First-principles data

Formula & Symmetry & Case & measured & Method & Remark & Result \\
\hline
WTaGe2Si2 & P4/mmm & - & - & MACE-MPA-0 (machine-learned potential) & - & minimum optical phonon frequency ω_min at the Γ point (imaginary modes negative) 89.76 cm^-1 \\
Li2PO2N & Aem2 & - & - & r²SCAN & - & E_form -2.04 eV per atom \\
NaFeTi3O8 & Cm & - & - & r2SCAN+U & - & maximum local magnetic moment 3.88 Bohr magnetons; J_s 0.00 T; FM stabilisation energy against the most favourable competing order -94 meV per magnetic atom \\
CdZnSe2 & P-4m2 & at 2 GPa & - & PET-OMat-S (machine-learned potential) & - & average lattice thermal conductivity at 300 K 7.141 W/(m K); lattice thermal conductivity perpendicular to the c axis at 300 K 7.387 W/(m K); κ_L,c(300 K) 6.650 W/(m K); mean phonon thermal conductivity κ_ph at 300 K, excluding phonon-isotope scattering 7.318 W/(m K) \\
HfWN2 & P-6m2 & +1.5% uniaxial strain along [1-100] & - & PBE & - & DOS within ~0.2 eV of E_F 0.322 states/eV per atom \\
KCdTl & Imma & - & - & r2SCAN, from the optical spectrum & - & ħω_p (Drude) 5.05 eV \\
Li8Te3O & Pm-3m & - & - & r²SCAN & doubtful: the cell and its end members may not have kept one structure & mixing energy relative to Li2O and Li2Te in the Fm-3m structure 189.0 meV atom⁻¹ \\
ZB indium phosphide & - & +2% uniaxial strain along [111], other dimensions held & unstrained InP (zinc blende, F-43m): highest zone-centre phonon = 305 cm⁻¹ (single crystal, 300 K, Raman scattering) & LDA & without LO-TO splitting & highest optical phonon frequency at Γ 303 cm^-1 \\
tin monoxide & P2_1/c & - & SnO (tetragonal, PbO (red) type, P4/nmm): density = 6.25 g/cm³ & optB86b-vdW & - & ρ 5.69 g cm⁻³; energy relative to competing phases 28 meV atom⁻¹ \\
Cs4Mn3V4O15 & C2/m & - & - & r²SCAN & - & net spin moment 0.00 μ_B/atom \\
MgGeO2 & P4/nmm & - & - & rVV10 & doubtful & hole conductivity effective mass (directional harmonic mean) 2.921 m0 \\
hexagonal lithium zinc antimonide & - & - & - & r²SCAN & - & net spin moment 0.00 μ_B/atom \\
2H-silicon carbide & P6_3mc & -1.5% biaxial strain in the (10-10) plane & - & GFN1-xTB (tight binding) & - & minimum optical phonon frequency ω_min at the Γ point (imaginary modes negative) 228.5 cm^-1 \\
hcp zinc & - & - & volume = 15.21 Å³/atom (diffraction) & MS2 & - & mean atomic volume 14.1 Å3/atom \\
beta-molybdenum digermanide & I4/mmm & - & MoGe2 (Pnma): volume = 15.65 Å³/atom (diffraction) & r²SCAN & - & mean atomic volume 15.1 Å3/atom \\
α-Sn & Fd-3m & +1% biaxial strain in the (001) plane, other dimensions held & - & PET-OMAD-S (machine-learned potential) & - & minimum optical phonon frequency ω_min at the Γ point (imaginary modes negative) 177.4 cm^-1 \\